Computed values

crystal; space group; expt.; method; maximum atom-resolved spin moment [Bohr magnetons]
rhombohedral bismuth ferrite; R3c; ordered moment = 4.11 μB (rhombohedrally distorted perovskite, single crystal, for Fe); r2SCAN; 3.881